InGa2Se2S in Cm, monoclinic / r2SCAN+rVV10 / electron band mass: 0.16 m₀
rock-salt zirconium nitride in Fm-3m, cubic, biaxial ε_∥ = -2%, (001) plane / DFT-PBEsol / lowest zone-center optical phonon frequency (negative if imaginary): 479.3 cm⁻¹ / ρ_ph(300 K) in the ab plane: 9.123 μΩ·cm / phonon-limited resistivity along the c axis at 300 K: 12.25 μΩ·cm / electron-phonon mass enhancement parameter λ: 0.663 / electron MFP at 300 K: 6.741 nm [experiment: unstrained ZrN (Fm-3m): electron–phonon coupling constant = 0.67; unstrained ZrN (NaCl type, Fm-3m): resistivity = 13.6 μΩ cm (298 K); unstrained ZrN (rock-salt, Fm-3m): resistivity = 13.6 μΩ cm (bulk, approximate)]
Cu3Te2 in P4mm, tetragonal / DFT-r2SCAN / formation enthalpy: -0.04 eV/atom
SrZnCl4 in I41/a / DFT-HSE06 / calculated smallest direct band-gap energy E_g,dir: 5.98 eV
Ba2ZnS3 in Pnma, orthorhombic / DFT-HSE06 / calculated band gap E_g: 2.94 eV [experiment: band gap = 3.18 eV (powder, optical absorption spectrum)]
CaHI in P4/nmm / DFT-HSE06 / calculated band gap E_g: 4.09 eV
POIBr2 in P-1, triclinic / rev-vdW-DF2 / volumetric mass density: 3.53 g/cc / E_hull (compound itself excluded from the hull): 64 meV per atom
KLaO2 in R-3m, rhombohedral / a calculation of effective masses (r2SCAN on HSE06's structure, without spin-orbit coupling) / mean hole effective mass m_h*: 3.05 m₀ / electron DOS mass: 1.87 m₀ / smallest principal value of the conduction-band effective mass tensor: 0.69 m₀ / largest principal value of the conduction-band effective mass tensor: 0.96 m₀ / vertical energy gap from the conduction band edge to the next band up: 1.71 eV / valence-band DOS effective mass: 11.36 m₀
Eu2C6S in P-3m1, trigonal / DFT-r2SCAN / volumetric mass density: 5.38 g/cc / E_hull (compound itself excluded from the hull): -13 meV per atom / energy of cohesion: 6.53 eV/atom / DOS(E_F): 0.17 per eV per atom
HfClF3 in P2_1/c, monoclinic / DFT-HSE06 / calculated band gap E_g: 6.43 eV
AuAg2Sb in P3m1, trigonal / SevenNet-0 (machine-learned potential) (remark: doubtful: it relaxed to a cell whose proportions differ from the given one's by over 8%) / C11: 69.21 GPa / C12: 69.80 GPa / C13: 72.83 GPa / C33: 115.2 GPa / C44: 4.54 GPa
Sc2Si in P6_3/mmc, hexagonal / DFT-r2SCAN (remark: without LO-TO splitting) / top zone-centre optical mode: 327 cm⁻¹
VMoSeS3 in P3m1, trigonal / r2SCAN+rVV10 / volumetric mass density: 4.81 g/cc / E_hull (compound itself excluded from the hull): 25 meV per atom / energy of cohesion: 4.78 eV/atom
RhSiAs in P2_1/c, monoclinic / DFT-r2SCAN / calculated band gap E_g: 0.00 eV
InAlPAs in P3m1 / PET-MAD-S 1.6+D3(BJ) (machine-learned potential) / volume per atom: 23.9 Å³/atom
NaLi5B2N4 in P21 / derived from the RPA on formation and cohesion (on PBEsol's orbitals) / random-phase approximation (RPA) formation energy E_f normalized per N atom: -2.51 eV
K3NaO2 in R-3m, rhombohedral / DFT-HSE06 / formation enthalpy: -1.00 eV/atom
InAl2N3 in I-4m2, tetragonal, biaxial ε_∥ = -4.5%, (001) plane / DFT-PBEsol / lowest zone-center optical phonon frequency (negative if imaginary): 140.5 cm⁻¹ / direction-averaged lattice contribution to the thermal conductivity at 300 K: 102.9 W/m·K / lattice contribution to the thermal conductivity normal to the c axis at 300 K: 130.8 W/m·K / direction-averaged lattice contribution to the thermal conductivity at 300 K with every element isotopically pure: 103.5 W/m·K
CsAg2As in R-3m, rhombohedral / DFT-PBE / volume per atom: 31.6 Å³/atom
CrB-type NbB in Cmcm / DFT-PBEsol / electrical resistivity at 300 K: 9.0 μΩ·cm [experiment: resistivity = 65 μΩ cm]
Cu20Ge19O30 in P2/m, monoclinic / DFT-r2SCAN / formation enthalpy: -1.08 eV/atom
HgCd3S2Se2 in P3m1, trigonal, +2% biaxial (0001) strain at constant perpendicular cell length / DFT-PBE / calculated direct gap E_g,dir: 0.223 eV
Ca2As in I4/mmm / DFT-PBE / volumetric mass density: 3.11 g/cc / energy of cohesion: 3.21 eV/atom / DOS(E_F): 0.29 per eV per atom
NaPbAsTe3 in Cm, monoclinic / DFT-HSE06 / calculated smallest direct band-gap energy E_g,dir: 1.33 eV
Rb6Tl8O6Te in R-3, rhombohedral / r2SCAN+rVV10 / volume per atom: 27.6 Å³/atom
KAu2Bi in P4/nmm, tetragonal / DFT-HSE06 / calculated smallest direct band-gap energy E_g,dir: 1.19 eV
LaTcSi3 in I4mm, tetragonal / PET-MAD, quasi-harmonic to first order, on a structure that the potential relaxed and DFT didn't / thermal expansion coefficient along the c axis at 300 K from a machine-learned potential: -13.2 ×10⁻⁶ K⁻¹
MoAg in Pmma, orthorhombic / PET-OMAD-S (machine-learned potential) / lowest zone-center optical phonon frequency (negative if imaginary): -57.12 cm⁻¹
vacancy-ordered double perovskite Cs2TeCl6 in Fm-3m / r2SCAN+rVV10 / volume per atom: 31.0 Å³/atom [experiment: volume = 31.65 Å³/atom (diffraction)]
Bi2Te3 (bismuth telluride) in R-3m, rhombohedral, 2D form, layer count 2 / PET-OMAD-S+D3(BJ) (machine-learned potential) / cleavage energy E_cl: 0.71 J/m²
Ca2PtZn in Pmc2_1, orthorhombic / DFT-r2SCAN / net spin moment: 0.00 μB per atom
LiPt in P-6m2, hexagonal / DFT-r2SCAN / volumetric mass density: 12.34 g/cc / energy of cohesion: 4.27 eV/atom / DOS(E_F): 0.28 per eV per atom